Calculated properties

Crystal & Space group & System & observed & Method & Computed VBM–CBM gap [eV] \\
\hline
Mg$_2$CdSb$_2$ & P4$_2$/nmc & - & - & hybrid DFT (HSE06) & 1.36 \\
Mg2SSe & R-3m & at 5 GPa & - & RS-DDH & 3.22 \\
Cd$_5$Se$_3$Te$_2$ & R3m & -0.75% uniaxial strain along [0001] & CdSe0.6Te0.4 (hexagonal, P63mc): band gap = 1.55 eV (film, optical absorption) & hybrid DFT (HSE06) & 1.02 \\
Ag$_2$InGaS$_4$ & I$\bar{4}$2m & - & - & evGW0@r²SCAN & 1.57 \\
NbMo$_2$Te$_6$ & C2/m & - & - & hybrid DFT (HSE06) & 0.00 \\
YRhInGa$_4$ & P4/mmm & - & - & hybrid DFT (HSE06) & 0.00 \\
Sr$_3$CdBr$_6$Cl$_2$ & C2/m & - & - & hybrid DFT (HSE06) & 4.42 \\
PbHgSe2 & Pnma & - & - & hybrid DFT (HSE06) & 1.31 \\
wurtzite BP & - & -2.4% uniaxial strain along [0001] & unstrained BP (adamantine, F-43m): band gap = 2.0 eV (300 K) & GFN1-xTB (tight binding) & 2.52 \\
(Sc$_{0.875}$Gd$_{0.125}$)$_2$O$_3$ & Ia$\bar{3}$ & chemically disordered alloy & - & hybrid DFT (HSE06) & 5.57 \\
ScBiSb$_2$Se$_2$Te$_4$ & Pm & +0.5% biaxial strain in the (010) plane & - & DD-RSH-CAM & 0.93 \\
Gd(IO3)3 & P21/c & - & - & hybrid DFT (HSE06) & 4.91 \\
Cu$_2$Fe$_3$P$_6$TeO$_{24}$ & P1 & - & - & hybrid DFT (HSE06) & 0.18 \\
ScOBr & Pmmn & - & - & r²SCAN+rVV10 & 3.76 \\
HfMoS$_3$Te & P3m1 & - & - & rev-vdW-DF2 & 0.00 \\
Sc$_2$Zr$_7$O$_2$N$_8$ & R$\bar{3}$m & - & - & DFT (r2SCAN) & 0.00 \\
Rb$_2$Be$_3$S$_4$ & Ibam & - & - & hybrid DFT (HSE06) & 4.35 \\
Na6LaSb3 & R-3m & - & - & hybrid DFT (HSE06) & 0.60 \\
MgSeS (S fraction 0.511) & F$\bar{4}$3m & chemically disordered alloy & - & hybrid DFT (HSE06) & 3.94 \\
W$_4$Ir$_2$PtAg & Pmm2 & - & - & rSCAN & 0.00 \\
Ta$_2$Zr$_2$GeSi & P4mm & - & - & HISS+SOC & 0.00 \\
NaTaF$_6$ & Fm$\bar{3}$m & - & - & hybrid DFT (HSE06) & 8.69 \\
Na2CaPaF8 & I-4m2 & - & - & hybrid DFT (HSE06) & 3.19 \\
α-nitrogen (N) & - & at 4.5 GPa & N2 (Pa-3): optical gap = 8.5 eV (film, 6 K, VUV absorption) & HSE06+D3 & 8.77 \\
Ti$_2$TcRu & Fm$\bar{3}$m & - & - & DFT (r2SCAN) & 0.00 \\
marcasite-type RuN$_2$ & - & (100) surface plane, 8.1 Å film & - & HSEsol+SOC & 0.00 \\
YNiHgSi2 & I-4m2 & - & - & mBEEF & 0.00 \\
Sc$_2$Zn & P6$_3$/mmc & - & - & DFT (r2SCAN) & 0.00 \\
TiSe & P63/mmc & - & - & HSEsol & 0.00 \\
K$_7$BiTe$_2$ & Immm & - & - & hybrid DFT (HSE06) & 0.79 \\
LiNbCoAl & F$\bar{4}$3m & - & - & hybrid DFT (HSE06) & 0.96 \\
Pa$_2$Sc$_6$C$_7$ & Fm$\bar{3}$m & - & - & hybrid DFT (HSE06) & 0.00 \\